DFT results

| crystal | space group | system | experiment | theory | remark | result |
|---|---|---|---|---|---|---|
| hafnium triselenide (HfSe3) | Cmcm | - | - | r²SCAN+rVV10 | - | formation energy -1.17 eV atom⁻¹ |
| amorphous Hf43Ta30Lu27 oxide | - | - | - | r²SCAN+rVV10 | a learned potential made the glass | specific heat capacity in the harmonic approximation at 100 K 0.121 J g⁻¹ K⁻¹; specific heat capacity in the harmonic approximation at 150 K 0.175 J g⁻¹ K⁻¹; specific heat capacity in the harmonic approximation at 200 K 0.217 J g⁻¹ K⁻¹; specific heat capacity in the harmonic approximation at 250 K 0.248 J g⁻¹ K⁻¹; specific heat capacity in the harmonic approximation at room temperature 0.272 J g⁻¹ K⁻¹; specific heat capacity in the harmonic approximation at 400 K 0.302 J g⁻¹ K⁻¹ |
| LuPd | Cmcm | - | LuPd (Pm-3m): volume 19.91 Å³/atom (diffraction) | r²SCAN+rVV10 | - | V/N 20.5 A^3/atom |
| ZrTa3C4 | Pm-3m | - | - | r2SCAN | - | superconducting gap Δ 1.4 meV; relative width of the superconducting gap distribution 39 %; London penetration depth λL 37 nm; ξ 74 nm; phonon-enhanced Sommerfeld coefficient 9.9 mJ/(K² mol of formula units); spin-summed Fermi-level DOS 0.29 per eV per atom |
| Y5In | Amm2 | - | - | r2SCAN | - | largest spin magnetic moment in an atom-centered sphere 0.31 Bohr magnetons |
| C4H4BrCsN2O3 | P21/c | - | - | r²SCAN+rVV10 | - | ΔE_hull 86 meV/atom; E_coh 4.83 eV atom⁻¹; volumetric mass density 2.76 g/cc |
| Ni2AgCuAl6 | P3m1 | - | - | MACE-MPA-0 (machine-learned potential) | - | formation energy -0.33 eV atom⁻¹ |
| rubidium superoxide (RbO2) | I4/mmm | - | - | r²SCAN+rVV10 | - | calculated Eg 0.00 eV |
| SrCa2P2 | P-3m1 | - | - | PBEsol | - | hole conductivity effective mass (directional harmonic mean) 0.678 m0; arithmetic mean of the Voigt and Reuss shear moduli 23.83 GPa; E_Hill 60.46 GPa; C11 79.76 GPa; C12 36.20 GPa |
| Cu3N | Pm-3m | holes | - | r²SCAN + SOC | The undoped crystal's own electrons and holes change the coefficient by 10 μV/K or more up to 10¹⁸ per cm³ at 300 K, up to 10²⁰ at 600 K and up to 10²⁰ at 900 K, and the second set's often at heavier doping and lower temperature too. Those values, of which some even have their sign reversed, hang on the gap, and on giving electrons and holes the same relaxation time. r2SCAN usually makes a gap too narrow. HSE06 gives these bands a gap of 0.76 eV | highest power factor normalised by the relaxation time at room temperature 13 ×10¹⁰ W/(m K² s); highest power factor normalised by the relaxation time at 600 K 34 ×10¹⁰ W/(m K² s); highest power factor normalised by the relaxation time at 900 K 56 ×10¹⁰ W/(m K² s) |
| Na2(NH3)3BC3N3 | Cmc21 | - | - | r²SCAN+rVV10 | - | average Na Bader charge 0.88 e; average B Bader charge 1.71 e; average C Bader charge 0.34 e; average N Bader charge -1.33 e; average H Bader charge 0.39 e |
| C2H2F3NO | P212121 | - | - | r²SCAN+rVV10 | - | splitting of the top two valence bands 0.00 eV |
| K3ICl2 | P-3m1 | - | - | r²SCAN+rVV10 | - | first-neighbor distance r(K–Cl) 3.15 angstrom; first-neighbor distance r(K–I) 3.44 angstrom |
| CoPt2Cu2 | P-3m1 | under uniaxial strain of +2.4% in the [0001] direction | - | r2SCAN | - | electronic DOS in a window of about ±0.2 eV centered on the Fermi energy 0.670 states/eV per atom; spin polarization near the Fermi level -49.39 %; maximum spin magnetic moment on a single atom 2.085 Bohr magnetons; strain energy 6.016 meV/atom; applied uniaxial stress (σ > 0 for tension) 6.167 GPa |
| BST50 (BaSrTi2O6) | I4mm | - | - | r2SCAN | - | formation energy -3.42 eV atom⁻¹ |
| BaSnN2 | R-3m | - | - | HSE06 | - | calculated Eg 1.78 eV |